DFT-r2SCAN run on Na₂PbGeSe₄ (Cm, No. 8), biaxially strained by +2.25% in the (010) plane finished: lowest optical-branch frequency at the BZ center (negative for an imaginary mode) = 28.82 cm⁻¹
DFT-r2SCAN run on LaIrGa5 (P4/mmm) finished: lowest optical-branch frequency at the BZ center (negative for an imaginary mode) = 61.60 cm⁻¹
DFT-r2SCAN run on MgO2 (Pa-3), -1.5% uniaxial strain along [001] finished: lowest optical-branch frequency at the BZ center (negative for an imaginary mode) = 224.9 cm⁻¹
PET-OMat-S (machine-learned potential) run on Ba₂SrCl₆ (P6̄2m, No. 189) finished: lowest optical-branch frequency at the BZ center (negative for an imaginary mode) = 47.69 cm⁻¹
DFT-r2SCAN run on Ta₃Ru (P4/mmm, No. 123) finished: lowest optical-branch frequency at the BZ center (negative for an imaginary mode) = 117.2 cm⁻¹
DFT-PBEsol run on TaNbBi₂ (Pmm2, No. 25) finished: lowest optical-branch frequency at the BZ center (negative for an imaginary mode) = 39.83 cm⁻¹
DFT-PBEsol run on HfMoB₄ (Immm, No. 71) finished: lowest optical-branch frequency at the BZ center (negative for an imaginary mode) = 166.7 cm⁻¹, λ = 0.519, electronic mean free path ℓ at 300 K = 7.648 nm
DFT-r2SCAN run on VAl2 (P6/mmm) finished: lowest optical-branch frequency at the BZ center (negative for an imaginary mode) = -37.04 cm⁻¹
PET-MAD-S 1.6 (machine-learned potential) run on CaYC4 (Cmmm), +3% uniaxial strain along [001], other dimensions held finished: lowest optical-branch frequency at the BZ center (negative for an imaginary mode) = 98.90 cm⁻¹
DFT-r2SCAN run on BiSbIn2O6 (Pmn21), +2% uniaxial strain along [001], other dimensions held finished: lowest optical-branch frequency at the BZ center (negative for an imaginary mode) = 72.69 cm⁻¹, relative permittivity ε_r (electronic contribution, averaged over directions) = 5.547, zero-frequency electronic refractive index (directional average) = 2.355
DFT-r2SCAN run on BaCrNiAs₂ (I4̄m2, No. 119) (remark: doubtful) finished: lowest optical-branch frequency at the BZ center (negative for an imaginary mode) = 83.34 cm⁻¹
MACE-MPA-0 (machine-learned potential) run on Nb4CO2N (P4/mmm) (remark: doubtful: it relaxed to a cell whose proportions differ from the given one's by over 8%) finished: lowest optical-branch frequency at the BZ center (negative for an imaginary mode) = -147.5 cm⁻¹
DFT-PBEsol run on V₅Al (Cmmm, No. 65) finished: lowest optical-branch frequency at the BZ center (negative for an imaginary mode) = 146.1 cm⁻¹
DFT-PBEsol run on In4Co4BiSb3 (P-43m) finished: lowest optical-branch frequency at the BZ center (negative for an imaginary mode) = 60.38 cm⁻¹
DFT-r2SCAN run on BaSr₃Mg₂As₄ (Cm, No. 8), uniaxial strain ∥ [001]: +0.75% finished: lowest optical-branch frequency at the BZ center (negative for an imaginary mode) = 67.83 cm⁻¹, relative permittivity ε_r (electronic contribution, averaged over directions) = 7.614, zero-frequency electronic refractive index (directional average) = 2.759
HISS run on KAg3ZrSe4 (P-43m), +1.6% uniaxial strain along [110], other dimensions held finished: lowest optical-branch frequency at the BZ center (negative for an imaginary mode) = 39.89 cm⁻¹
DFT-PBEsol run on Sr₂Au₂ZnSi₅ (Amm2, No. 38), +1% [100] uniaxial strain, lateral dimensions fixed finished: lowest optical-branch frequency at the BZ center (negative for an imaginary mode) = 69.27 cm⁻¹
GFN1-xTB (tight binding) run on Sn₃Ge₅ (Amm2, No. 38) finished: lowest optical-branch frequency at the BZ center (negative for an imaginary mode) = 38.44 cm⁻¹
DFT-PBEsol run on HfTaTi₂N₄ (Pmmm, No. 47) finished: lowest optical-branch frequency at the BZ center (negative for an imaginary mode) = 118.0 cm⁻¹
MACE-MPA-0+D3(BJ) (machine-learned potential) run on Ca₃Sb₂S₄Te₂ (R3̄m, No. 166), biaxially strained by -1.5% in the (0001) plane finished: lowest optical-branch frequency at the BZ center (negative for an imaginary mode) = 30.98 cm⁻¹
PET-OMAD-S (machine-learned potential) run on Ta2NbAsB2 (Amm2), on the lattice of Ta2NbAsP2 finished: lowest optical-branch frequency at the BZ center (negative for an imaginary mode) = 44.04 cm⁻¹
GAM run on K₄Na₂AsSb (P6̄m2, No. 187) finished: lowest optical-branch frequency at the BZ center (negative for an imaginary mode) = 40.36 cm⁻¹
DFT-HSE06 run on Sr4Ir2Pt2C3N (Fmmm) finished: lowest optical-branch frequency at the BZ center (negative for an imaginary mode) = 53.76 cm⁻¹
DFT-r2SCAN run on bixbyite diindium trioxide finished: lowest optical-branch frequency at the BZ center (negative for an imaginary mode) = 98.10 cm⁻¹, relative permittivity ε_r (electronic contribution, averaged over directions) = 4.317, zero-frequency electronic refractive index (directional average) = 2.078, birefringence n_∥ − n_⊥ relative to the optic axis = 0.000; vs experiment: electronic permittivity = 4.08 (single crystal), refractive index = 2.0778 (at 643.8 nm, minimum-deviation prism)